Simulation summary

[r2SCAN+U+rVV10] InCrBr7 (P-1): atomic volume = 29.6 A^3/atom
[r²SCAN] TiCo3Ga2 (P4/mmm, No. 123): atomic volume = 12.2 A^3/atom
[rMS-RPBEl] Ti3V2C5 (C2/m): atomic volume = 9.7 A^3/atom
[PET-OMat-S (machine-learned potential)] PuSn2 (P6/mmm): atomic volume = 26.2 A^3/atom
[r²SCAN] CdIrZn2 (I-4m2, No. 119): atomic volume = 15.1 A^3/atom
[r²SCAN] Ag3InGa2Se6 (C2/m, No. 12), +1.5% uniaxial strain along [100]: atomic volume = 21.3 A^3/atom
[r2SCAN+rVV10] Sc2OsSn (P4/mmm): atomic volume = 19.7 A^3/atom
[r²SCAN] Co3Be17Al4 (P-43m): atomic volume = 8.9 A^3/atom
[r²SCAN] Heusler Pd2HfSn (Fm-3m, No. 225): atomic volume = 17.6 A^3/atom
[CHGNet 0.3.0 (machine-learned potential)] Mg3Zn2S3Se2 (R3m, No. 160), at 1 GPa: atomic volume = 23.1 A^3/atom
[r2SCAN+rVV10] RhAu2Bi8 (C2/m): atomic volume = 28.7 A^3/atom
[r²SCAN] Ca2NiIrZn (Imm2, No. 44): atomic volume = 19.5 A^3/atom
[r2SCAN+U+rVV10] Fe3TeI4 (Pc, No. 7): atomic volume = 31.8 A^3/atom
[r²SCAN] OsB (P-6m2, No. 187): atomic volume = 10.3 A^3/atom
[HSE06] TmCuW2O8 (P2/c): atomic volume = 12.2 A^3/atom [experiment: volume 12.11 Å³/atom (diffraction)]
[HSE06+D3] zinc-blende AlAs (F-43m): atomic volume = 22.1 A^3/atom [experiment: volume 22.67 Å³/atom (diffraction)]
[r2SCAN+rVV10] Tl3LaTb2Te6 (C2/m): atomic volume = 35.2 A^3/atom
[r2SCAN+rVV10] BaPtH3 (I4/mmm, No. 139): atomic volume = 13.4 A^3/atom
[r²SCAN] RbPbVO5 (C2/c): atomic volume = 15.9 A^3/atom
[rVV10] UN2O4Br4 (P-1, No. 2): atomic volume = 22.1 A^3/atom
[r²SCAN] Ni3IrPt2 (P3m1): atomic volume = 13.2 A^3/atom
[PET-OMat-S (machine-learned potential)] VCrTi2Ta2C6 (C2, No. 5): atomic volume = 10.2 A^3/atom
[r2SCAN+D3(BJ)] hcp Au, -0.5% uniaxial strain along [11-20]: atomic volume = 17.2 A^3/atom [experiment: unstrained Au (P63/mmc): volume 17.77 Å³/atom (diffraction)]
[BLYP] Sr2Sn2Bi (Cmmm, No. 65): atomic volume = 36.6 A^3/atom
[r2SCAN+rVV10] Rb2GeBr6 (Fm-3m, No. 225): atomic volume = 31.1 A^3/atom
[r²SCAN] Pd4Ag3Te (I4/mmm, No. 139): atomic volume = 16.8 A^3/atom
[r²SCAN] SrPd2In (R-3m, No. 166): atomic volume = 24.0 A^3/atom
[r²SCAN] SrHg2F8 (I422, No. 97): atomic volume = 16.6 A^3/atom
[r2SCAN+rVV10] Ni2Cu3Bi3 (P-3, No. 147): atomic volume = 19.9 A^3/atom
[r²SCAN] Ta2Co3Rh3 (Pmmm, No. 47): atomic volume = 13.4 A^3/atom
[GGA-PBEsol] Hf3Pd2In3 (P-62m, No. 189): atomic volume = 19.5 A^3/atom
[HSE06] La4Ni3PtO10 (P-1, No. 2): atomic volume = 13.1 A^3/atom